Formula, Symmetry, Case, Theory, "Calculated direct gap E_g,dir [eV]", expt.
marcasite-type ruthenium diarsenide, -, "biaxial ε_∥ = -2.25%, (100) plane", HSE06@PBE, 1.301, -
CdZn2S2Se, "I-4m2, #119", -, HSE06@PBE, 2.373, -
zinc-blende aluminum antimonide, -, at a pressure of 8 GPa, HSEsol, 3.344, AlSb (F-43m) at ambient pressure: smallest direct gap = 2.3 eV
zinc-blende cadmium selenide, "F-43m, #216", -, RPBE, 0.573, "band gap = 1.7 eV (zincblende, 300 K)"
rock-salt calcium sulfide, -, "biaxial ε_∥ = -0.8%, (111) plane", DFT (PBEsol), 2.978, unstrained CaS (Fm-3m): smallest direct gap = 5.3 eV
half-Heusler TiPtGe, -, -, DFT (r2SCAN), 1.983, -
Ga2AlBP4, "Pm, #6", -, PBEsol+D3(BJ), 0.724, -
Mg2GeSiN4, I-4, at 5 GPa, HSE06@PBE, 4.882, -
KAlF4 (potassium tetrafluoroaluminate), "I-4m2, #119", "(100) facet, 18.3 Å thin film", r2SCAN+rVV10, 7.300, -
zinc-blende GaP, F-43m, +0.8% biaxial strain in the (001) plane, DFT (PBEsol), 1.691, unstrained GaP (F-43m): smallest direct gap = 2.77 eV (E0 transition)
wurtzite AlN, P63mc, -1% biaxial strain in the (0001) plane, hybrid DFT (HSE06), 5.702, "unstrained AlN (wurtzite, P63mc): band gap = 6.2 eV (298 K)"
Ba2CuO2Cl, R-3m, +0.5% uniaxial strain along [0001], DFT (PBEsol), 2.305, -
InAlO3, "R3m, #160", "under biaxial strain of -1.5% in the (0001) plane, other dimensions fixed", HSE06@PBE, 4.447, -
ZrSn3O8, "P2, #3", -, DFT (PBE), 2.213, -
wurtzite zinc telluride, -, "biaxial ε_∥ = -2.4%, (0001) plane", HSE06@PBE, 2.245, "ZnTe (P63mc): band gap = 2.3 eV (nanostructure, micro-photoluminescence of single nanowires at room temperature)"
NaTaN2, "R-3m, #166", -, HSE06@PBE, 3.150, -